With DFT (r2SCAN), we obtain for Pt3Ba2 (Cmce, No. 64) a mean Bader charge (Ba) of 1.26 e and a mean Bader charge (Pt) of -0.84 e.
With DFT (r2SCAN), we obtain for Sn2Pb3SeTe4 (I4mm, No. 107) (remark: without LO-TO splitting) a highest zone-center phonon frequency of 135 cm⁻¹.
With DFT (r2SCAN), we obtain for PdKCsCl4 (Pmmm, No. 47) (biaxially strained by +1.5% in the (001) plane) an energy relative to the unstrained cell of 1.211 meV/atom and a mean in-plane stress, positive in tension of 0.375 GPa.
Calculations on Nb4YS8 (P6_3/mmc, No. 194) with DFT (r2SCAN) yield a states at the Fermi level of 0.31 per eV per atom.
Calculations on Sn3Cd3Se5Te (C2/m, No. 12) with PET-OMAD-S (machine-learned potential) yield a shear modulus (Hill average) of 24.77 GPa, a Young's modulus (Hill average) of 64.24 GPa, a Poisson's ratio (Hill average) of 0.297, a longitudinal speed of sound in a polycrystal of 3.563 km/s, a transverse speed of sound in a polycrystal of 1.915 km/s and an elastic Debye temperature of 218.0 K.
Calculations on Sn2Ge2SSe2Te (Pmm2) with hybrid DFT (HSE06) yield a volume of 26.2 Å³ per atom.
Calculations on a neutral Sc vacancy (VSc) (next to 1 Cu and 1 Ru) in Cu2RuSc8 (P-1, No. 2) (supercell of 33 atoms) with DFT (r2SCAN) (remark: doubtful: a label or description may not fit the structure that was computed) yield a mean outward shift of the defect site's first shell of neighbours of 0.098 Å.
Calculations on Mn2WV6 (C2/m, No. 12) with DFT (r2SCAN) yield a shear modulus of 72.4 GPa, a Young's modulus of 197 GPa, a Poisson ratio of 0.36, a density of 8.63 g/cm³, a hydrostatic bulk modulus of 233 GPa and a universal anisotropy index of 0.87.
With r²SCAN+rVV10, we obtain for K3TlNp2Te6 (C2/m) a states at the Fermi level per eV per atom of its element (Tl 6s) of 0.51, a states at the Fermi level per eV per atom of its element (Tl 6p) of 0.012, a states at the Fermi level per eV per atom of its element (Np 6d) of 0.13, a states at the Fermi level per eV per atom of its element (Np 5f) of 0.34, a states at the Fermi level per eV per atom of its element (Te 5s) of 0.005 and a states at the Fermi level per eV per atom of its element (Te 5p) of 0.28.
With hybrid DFT (HSE06), we obtain for AlIn6As6Sb (R3m, No. 160) a theoretical band gap of 0.00 eV.
Calculations on NaCl-type MnTe with r²SCAN+rVV10 shifted to the HSE06 gap yield a direct absorption at 589 nm of 8.2 per μm and an efficiency of an ideal solar cell 0.5 μm thick by direct absorption of 9.7 %.
With DFT (r2SCAN), we obtain for Sn2NiSr (Cmcm, No. 63) a resistivity times mean free path along worst axis of 21.0 ×10⁻¹⁶ Ω m².
Calculations on Y2Co2Zn (Immm) with DFT (PBEsol) yield a formation energy of -0.29 eV per atom.
With DFT (r2SCAN), we obtain for Pd2IrBa6 (Pnnm, No. 58) a states at the Fermi level of 0.64 per eV per atom.
Calculations on YAsS (I4/mmm, No. 139) with DFT (r2SCAN) yield a field gradient Vzz (S) of -2.54 ×10²¹ V/m², a field gradient's asymmetry (S) of 0.00, a quadrupole coupling size (S) of 4.26 MHz and a highest NQR line (S) of 2.13 MHz.
Calculations on TaFeLaCaO6 (Pc, No. 7) with r²SCAN+U yield a mean Bader basin volume (Ca) of 11.8 Å³, a mean Bader basin volume (La) of 17.5 Å³, a mean Bader basin volume (Fe) of 9.3 Å³, a mean Bader basin volume (Ta) of 8.8 Å³ and a mean Bader basin volume (O) of 13.1 Å³.
With MACE-MPA-0+D3(BJ) (machine-learned potential), we obtain for AlAuS2 (R-3m, No. 166) a lowest optical phonon at the zone centre (negative if imaginary) of 85.47 cm⁻¹.
Calculations on beta-SrGeP2O8 with DFT (PBEsol) yield a volume of 12.2 Å³ per atom. Experiment gives SrGeP2O8 (C2/c) a volume of 12.17 Å³/atom (293 K, diffraction).
Calculations on NpMgTlBr6 (P-31c, No. 163) with r²SCAN+rVV10 yield a hole mass (in the ab plane) of 18 m_e.
With r²SCAN+rVV10, we obtain for Sr2CeThAs4 (P2/m) an elastic constant (C44) of 47.5 GPa, an elastic constant (C55) of 47.4 GPa, an elastic constant (C66) of 42.4 GPa, an elastic constant (C15) of -15.7 GPa, an elastic constant (C25) of 15.6 GPa and an elastic constant (C35) of 0.1 GPa.
With r²SCAN with HSE06 band edges, we obtain for Dy on the K site (DyK) in tetragonal KBH4 (μ_i fixed by the host's decomposition phases) a formation energy with Fermi level in mid gap of 1.81 eV.
With r²SCANh, we obtain for rocksalt MgS a highest phonon at Γ with LO-TO splitting of 411 cm⁻¹ and a LO phonon at Γ of 411 cm⁻¹. Measurements on it find a zone-centre LO phonon of 430 cm⁻¹ (NaCl type).
With r²SCAN+rVV10, we obtain for Bi3Pr4 (I-43d, No. 220) a nearest neighbours (Pr–Bi) of 3.24 Å.
Calculations on W10ScY (C2/m, No. 12) with GAM yield a density of states within about 0.4 eV of the Fermi level of 0.735 states/eV per atom and an energy of mixing from ScW5 and YW5 in the Cmmm structure of 5.483 meV/atom.